Computed values

Formula  Space group  System  experiment  Functional  Remark  Result
CuRu3  P-6m2, #187  -  -  r2SCAN  -  density of states within about 0.2 eV of the Fermi energy 0.714 states/eV per atom; average Fermi velocity 5.223 10⁵ m/s; direction-averaged ω_p 6.731 eV; intraband plasma energy for polarisation parallel to the basal plane 7.343 eV; c-axis Drude plasma frequency 5.300 eV; (ρλ)_avg over directions 6.402 10⁻¹⁶ Ω m²
CoCu2Ti  P4mm, #99  -  -  WC  doubtful  density of states within about 0.2 eV of the Fermi energy 0.561 states/eV per atom
B2 RuTi  Pm-3m, #221  under biaxial strain of +0.5% in the (001) plane  -  PBE+rVV10L  -  density of states within about 0.2 eV of the Fermi energy 0.271 states/eV per atom; average Fermi velocity 6.355 10⁵ m/s; direction-averaged ω_p 4.740 eV; intraband plasma energy for polarisation parallel to the basal plane 4.748 eV; c-axis Drude plasma frequency 4.723 eV; (ρλ)_avg over directions 15.42 10⁻¹⁶ Ω m²
Cu2MoTi  Pmmm, #47  -  -  r2SCAN  -  density of states within about 0.2 eV of the Fermi energy 1.006 states/eV per atom; average Fermi velocity 3.416 10⁵ m/s; Hill shear modulus 47.31 GPa; Young's modulus (Voigt–Reuss–Hill average) 130.2 GPa; direction-averaged ω_p 5.669 eV; (ρλ)_avg over directions 6.724 10⁻¹⁶ Ω m²
Al3Pt2  P-3m1, #164  under biaxial strain of +1.5% in the (0001) plane  -  PBEsol  -  density of states within about 0.2 eV of the Fermi energy 0.180 states/eV per atom; direction-averaged ω_p 5.458 eV; intraband plasma energy for polarisation parallel to the basal plane 5.934 eV; (ρλ)_avg over directions 16.68 10⁻¹⁶ Ω m²; product of resistivity and electron mean free path in the ab plane 14.10 10⁻¹⁶ Ω m²; ρλ along the c-axis 26.32 10⁻¹⁶ Ω m²
Cu3Au-type Cu3Pt  -  +1.2% [001] uniaxial strain  -  r2SCAN  -  density of states within about 0.2 eV of the Fermi energy 0.407 states/eV per atom; average Fermi velocity 5.612 10⁵ m/s; direction-averaged ω_p 6.798 eV; intraband plasma energy for polarisation parallel to the basal plane 6.825 eV; c-axis Drude plasma frequency 6.742 eV; (ρλ)_avg over directions 8.818 10⁻¹⁶ Ω m²
hexagonal WC  P-6m2  -  -  WC  -  density of states within about 0.2 eV of the Fermi energy 0.146 states/eV per atom; direction-averaged ω_p 3.321 eV; intraband plasma energy for polarisation parallel to the basal plane 3.363 eV; c-axis Drude plasma frequency 3.236 eV; (ρλ)_avg over directions 24.71 10⁻¹⁶ Ω m²; product of resistivity and electron mean free path in the ab plane 23.37 10⁻¹⁶ Ω m²
alpha-Ti  -  under biaxial strain of -2.4% in the (0001) plane  unstrained Ti (P63/mmc): plasma energy = 2.52 eV (Drude fit by eye to infrared optical constants)  r2SCAN  -  density of states within about 0.2 eV of the Fermi energy 0.893 states/eV per atom; average Fermi velocity 2.930 10⁵ m/s; direction-averaged ω_p 3.800 eV; intraband plasma energy for polarisation parallel to the basal plane 3.654 eV; c-axis Drude plasma frequency 4.077 eV; (ρλ)_avg over directions 12.53 10⁻¹⁶ Ω m²
NbRuSi  F-43m, #216  fixed VRuSi cell  -  r2SCAN  -  density of states within about 0.2 eV of the Fermi energy 1.014 states/eV per atom; average Fermi velocity 3.774 10⁵ m/s
CV2  P-3m1, #164  -  -  PBE  -  density of states within about 0.2 eV of the Fermi energy 0.529 states/eV per atom; average Fermi velocity 2.066 10⁵ m/s
rock-salt AsY  Fm-3m, #225  -  -  PBEsol  -  density of states within about 0.2 eV of the Fermi energy 0.116 states/eV per atom; direction-averaged ω_p 2.542 eV; (ρλ)_avg over directions 55.46 10⁻¹⁶ Ω m²
AlCNb2  P63/mmc, #194  fixed Nb2SC cell  -  r2SCAN  -  density of states within about 0.2 eV of the Fermi energy 0.338 states/eV per atom
C15 LaRh2  -  -  -  LDA  -  density of states within about 0.2 eV of the Fermi energy 0.462 states/eV per atom
GeSiSn  P3m1, #156  +1.2% [0001] uniaxial strain  -  revPBE  -  density of states within about 0.2 eV of the Fermi energy 0.030 states/eV per atom
NbV  Pm-3m, #221  -  -  revPBE  -  density of states within about 0.2 eV of the Fermi energy 1.907 states/eV per atom; average Fermi velocity 3.847 10⁵ m/s
Pb2Si  Fm-3m, #225  -  -  PBEsol  -  density of states within about 0.2 eV of the Fermi energy 0.431 states/eV per atom; average Fermi velocity 7.787 10⁵ m/s; Hill shear modulus 6.35 GPa; Young's modulus (Voigt–Reuss–Hill average) 18.24 GPa; elastic stiffness constant C11 64.22 GPa; elastic stiffness constant C12 38.58 GPa
SSe3WZr  P3m1, #156  fixed WMoSSe3 cell  -  WC  -  density of states within about 0.2 eV of the Fermi energy 0.401 states/eV per atom
CHf4N3  Pm-3m, #221  -  -  revPBE  -  density of states within about 0.2 eV of the Fermi energy 0.268 states/eV per atom
Mo3Ta2  R-3m, #166  -  -  r2SCAN  -  density of states within about 0.2 eV of the Fermi energy 0.440 states/eV per atom; Hill shear modulus 103.2 GPa; Young's modulus (Voigt–Reuss–Hill average) 271.8 GPa; elastic stiffness constant C11 381.5 GPa; elastic stiffness constant C12 173.2 GPa; elastic stiffness constant C13 196.0 GPa
D022 Al3Ti  -  -  -  vdW-DF-C09  -  density of states within about 0.2 eV of the Fermi energy 0.440 states/eV per atom; average Fermi velocity 4.644 10⁵ m/s
HfZrMo2N4  P4/mmm  -  -  rVV10  -  density of states within about 0.2 eV of the Fermi energy 0.641 states/eV per atom
ZrTiTe4  P2/m  sheet, 1 layer  -  PBE+D3(BJ)  doubtful  density of states within about 0.2 eV of the Fermi energy 0.338 states/eV per atom
Be  P63/mmc  -2.4% uniaxial strain along [0001]  -  r2SCAN  -  density of states within about 0.2 eV of the Fermi energy 0.061 states/eV per atom; direction-averaged ω_p 6.287 eV; intraband plasma energy for polarisation parallel to the basal plane 6.728 eV; c-axis Drude plasma frequency 5.297 eV; (ρλ)_avg over directions 16.93 10⁻¹⁶ Ω m²; product of resistivity and electron mean free path in the ab plane 15.18 10⁻¹⁶ Ω m²
D022 NbPd3  I4/mmm, #139  -  -  PBE  -  density of states within about 0.2 eV of the Fermi energy 0.468 states/eV per atom; average Fermi velocity 4.579 10⁵ m/s